ordered Hf$_{0.5}$Ti$_{0.5}$O$_{2}$ [P1], positive charge carriers (holes)
functional: r²SCAN+SOC
thermoelectric power at 600 K and a carrier density of 1e+18 cm⁻³: 804 μV K⁻¹
thermoelectric power at 600 K and a carrier density of 1e+19 cm⁻³: 606 μV K⁻¹
thermoelectric power at 600 K and a carrier density of 1e+20 cm⁻³: 409 μV K⁻¹
thermoelectric power at 600 K and a carrier density of 1e+21 cm⁻³: 220 μV K⁻¹

MnPtBr$_{6}$ [R$\bar{3}$]
functional: HISS
average volume per atom: 26.4 Å³/atom

Pb$_{4}$HgSe$_{5}$ [I4/mmm]
functional: r²SCAN+rVV10
optical reflectivity R at 450 nm: 58 %
optical reflectivity R at 550 nm: 51 %
optical reflectivity R at 633 nm: 51 %
optical reflectivity R at 650 nm: 52 %

MnPt$_{3}$O$_{4}$ [Pm$\bar{3}$n]
functional: r²SCAN+U
net magnetic moment μ: 0.00 μB/atom

YAG (Y$_{3}$Al$_{5}$O$_{12}$) [Ia$\bar{3}$d]
functional: r²SCAN
isotropic shear modulus: 113 GPa
polycrystalline Young's modulus E: 283 GPa
polycrystalline Poisson's ratio ν: 0.248
elastic tensor component C$_{11}$: 336 GPa
elastic tensor component C$_{12}$: 113 GPa
elastic tensor component C$_{13}$: 113 GPa
experimental value: shear modulus = 113 GPa, Young's modulus = 283 GPa (garnet), Poisson's ratio = 0.246 (ceramic), C11 = 334 GPa (295 K), C12 = 113 GPa (cubic)

Zr$_{6}$WTe$_{2}$ [P$\bar{6}$2m]
functional: r²SCAN
density of states at the Fermi energy including spin-orbit interaction: 0.76 per eV per atom

Ag3Au12Zn [P4/mmm]
functional: r²SCAN
DOS at the Fermi level: 0.27 per eV per atom

Pt7In [Fm-3m]
functional: r²SCAN
lightness (L*): 86
a* (CIELAB colour): 1
colour coordinate b*: 5
colour coordinate C* (CIELAB): 5

Ca$_{3}$Pd$_{2}$In$_{9}$ [Immm]
functional: r²SCAN
absorptive part of the interband relative permittivity at 0.5 eV: 38
absorptive part of the interband relative permittivity at 0.75 eV: 41
absorptive part of the interband relative permittivity at 1 eV: 35
absorptive part of the interband relative permittivity at 1.25 eV: 48
absorptive part of the interband relative permittivity at 1.5 eV: 34
absorptive part of the interband relative permittivity at 2 eV: 21

HfNiCu [Cmcm]
functional: r²SCAN
real part of the dielectric function at 633 nm: -1.5
imaginary part of the relative permittivity at 633 nm: 16

La$_{5}$Co$_{2}$ [C2/c]
functional: r²SCAN
maximum ρλ over the transport axes: 46.0 ×10⁻¹⁶ Ω m²

(110)-oriented Hf$_{5}$BN$_{4}$ surface [I4/m]
functional: r²SCAN
work function Φ: 2.34 eV

Li(H$_{2}$SeO$_{3}$)(HSeO$_{3}$) [Pc]
functional: r²SCAN
energy above the convex hull: 0.0 meV/atom
cohesion energy: 3.66 eV per atom
density ρ: 3.38 g cm⁻³
experimental value: density = 3.391 g/cm³

Hf$_{3}$Mo$_{2}$Au [P4/mmm]
functional: r²SCAN
electric field gradient V$_{zz}$ at Mo: 6.28 ×10²¹ V/m²
asymmetry parameter η of the Mo EFG tensor: 0.00
unsigned quadrupole coupling constant (QCC) of Mo: 3.34 MHz
Mo NQR frequency ν$_{NQR}$ (highest line): 1.00 MHz

AlP$_{0.0625}$As$_{0.9375}$/GaAs, (001) orientation, at the in-plane lattice constant of GaAs
functional: HSE06+SOC
conduction band step from AlP0.0625As0.9375 to GaAs: -0.0673 eV
valence band step from GaAs to AlP0.0625As0.9375: -0.615 eV
calculated E$_{g}$(AlP0.0625As0.9375): 1.99 eV
calculated E$_{g}$(GaAs): 1.30 eV

Ba$_{2}$CaF$_{6}$ [Immm]
functional: r²SCAN+rVV10
ΔE$_{f}$: -4.20 eV per atom

(0001)-oriented Li$_{2}$CuAs surface [P6$_{3}$/mmc]
functional: r²SCAN
work function Φ: 1.78 eV

CaCd$_{2}$As$_{2}$ [P$\bar{3}$m1]
functional: r²SCAN
ΔE$_{f}$: -0.75 eV per atom

MgNi$_{3}$B$_{2}$ [P6$_{4}$22]
functional: r²SCAN+SOC
remark: The undoped crystal's own electrons and holes change the coefficient by 10 μV/K or more up to 10²¹ per cm³ at 300 K, up to 10²¹ at 600 K and up to 10²¹ at 900 K, and the second set's often at heavier doping and lower temperature too. Those values hang on the overlap, and on giving electrons and holes the same relaxation time. r2SCAN can close a real gap
intrinsic σ/τ at 300 K: 66 ×10¹⁸ per Ω m s
intrinsic σ/τ at 600 K: 77 ×10¹⁸ per Ω m s
intrinsic σ/τ at 900 K: 88 ×10¹⁸ per Ω m s

Ba$_{2}$Mo$_{3}$O$_{10}$ [C2/m]
functional: HSE06
calculated minimum direct band gap: 1.33 eV

NiOsAl$_{4}$B$_{4}$ [P4/m]
functional: HSE06
remark: doubtful: it includes the strain energy of another functional's geometry
ΔE$_{f}$: -0.25 eV per atom

(10$\bar{1}$0)-oriented SrCa$_{8}$Sb$_{6}$ surface [R$\bar{3}$], SrCa$_{8}$Sb$_{6}$-terminated, with SrCa$_{8}$Sb$_{6}$ beneath
functional: r²SCAN+rVV10
γ$_{surf}$: 0.77 J m⁻²

SnC$_{2}$O$_{4}$ [C2/c]
functional: r²SCAN+rVV10
2p orbital population per O atom (occupied states): 4.7
occupied O 2p band center relative to the valence band maximum: -4.33 eV

MgPt(BO$_{3}$)$_{2}$ [R$\bar{3}$]
functional: r²SCAN
electric field gradient V$_{zz}$ at Mg: -0.72 ×10²¹ V/m²
asymmetry parameter η of the Mg EFG tensor: 0.00
unsigned quadrupole coupling constant (QCC) of Mg: 3.46 MHz
Mg NQR frequency ν$_{NQR}$ (highest line): 1.04 MHz
electric field gradient V$_{zz}$ at B: 2.77 ×10²¹ V/m²
asymmetry parameter η of the B EFG tensor: 0.00